Simulation summary

Ti3NiO in Cmcm by DFT-r2SCAN → colour CIELAB (L*) 78, colour CIELAB (a*) 3, colour CIELAB (b*) 5, colour CIELAB (C*) 6
ordered Ba0.5Ca0.5Zn in P4/mmm by DFT-r2SCAN → interband ε2 (0.5 eV) 73, interband ε2 (0.75 eV) 63, interband ε2 (1 eV) 21, interband ε2 (1.25 eV) 13, interband ε2 (1.5 eV) 9.7, interband ε2 (2 eV) 10
ordered Ba0.5Sr0.5BiO3 in P2_1 by DFT-r2SCAN → electron mass (at 18° from the normal to the bc plane) 0.32 m_e, electron mass (along b) 0.47 m_e, electron mass (at 18° from c) 0.48 m_e
Cu6Zn2Ge in P-1 by DFT-r2SCAN → density 8.76 g/cm³, energy above competing phases 44 meV/atom, cohesive energy 3.38 eV/atom, states at Fermi level 0.26 per eV per atom
NbF5 in Pnma by r²SCAN+rVV10 → volume 15 Å³ per atom; vs experiment: NbF5 (C2/m): volume 14.72 Å³/atom (diffraction)
PbIn2SnO6 in R-3, at 1.5 gigapascals by TM (remark: doubtful) → hole mass (harmonic mean over directions) 1.394 m_e
Bi2NiO6 in P4_2/mnm by r²SCAN+U → lead of the best altermagnetic order over the best other -14.5 meV per magnetic atom
Ba2HgO3 in R-3m by DFT-PBEsol → elastic constant C13 50.19 GPa, elastic constant C33 134.7 GPa, elastic constant C44 5.81 GPa, Poisson's ratio (Hill average) 0.404, longitudinal speed of sound in a polycrystal 3.502 km/s, transverse speed of sound in a polycrystal 1.409 km/s
Zr3Co2Ru in Cmmm by r²SCAN+SOC → orbital moments (spins along c, Co) 0.051 μB
amorphous 75.3SiO2–12.4ZrO2–9.3TiO2–3.1B2O3 (mol%) by r²SCAN+rVV10 (remark: a learned potential made the glass; this method failed its lab check; its conductivities tend to be low) → Allen-Feldman thermal conductivity (100 K) 0.424 W/(m K), Allen-Feldman thermal conductivity (150 K) 0.566 W/(m K), Allen-Feldman thermal conductivity (200 K) 0.663 W/(m K), Allen-Feldman thermal conductivity (250 K) 0.733 W/(m K), Allen-Feldman thermal conductivity (400 K) 0.863 W/(m K), Allen-Feldman thermal conductivity (500 K) 0.911 W/(m K)
cubic TiN(100)/cubic KBr(100) interface by r²SCAN+rVV10 (remark: this method failed a lab check: work of separation) → work of separation 0.343 J/m²
Mg3Cd2ZnS6 in P3m1 by optB86b-vdW → calculated band gap 1.7 eV
TiNb2AlC2 in P3m1 by DFT-PBEsol → lowest optical phonon at the zone centre (negative if imaginary) 70.40 cm⁻¹, resistivity from phonons at 300 K (in the basal plane) 25.05 μΩ cm, resistivity from phonons at 300 K (along c) 93.17 μΩ cm, electron-phonon coupling constant λ 0.292, electrons' mean free path at 300 K 6.931 nm
CaPtSn2 in P2_1/m by DFT-r2SCAN → formation energy -0.7 eV per atom
C13H5F5O2 in P2_1 by r²SCAN+rVV10 → energy above hull 378 meV/atom, cohesive energy 5.34 eV/atom, density 1.83 g/cm³
GaRhF6 in C2/m by r²SCAN+rVV10 → hole density of states mass 10 m_e, effective density of valence states at 300 K 8e+20 per cm³, distance to the next valence band 0.14 eV